Computed values

zincblende BN, (111) biaxial strain, ε = +2%; GGA-PBEsol; cell volume per atom 6.1 Å³/atom; vs experimental value: unstrained BN (F-43m): volume = 5.91 Å³/atom (diffraction)
trigonal Ga6S7 (space group P-3m1); r²SCAN; net magnetic moment μ 0.00 Bohr magnetons per atom
rutile SnO2, (001) plane strained biaxially by -4.5%, remaining dimensions unchanged; rigid-ion Morse (force field); E_strained − E_unstrained 84.25 meV/atom; direction-averaged in-plane stress σip (positive for tension) -27.95 GPa
monoclinic Sc2RuB6 (space group P2/m); GGA-PBE; D_calc 4.87 g/cc; energy relative to competing phases 88 meV/atom; crystal binding energy relative to isolated atoms 6.50 eV/atom; electronic density of states at the Fermi level N(EF) 0.32 per eV per atom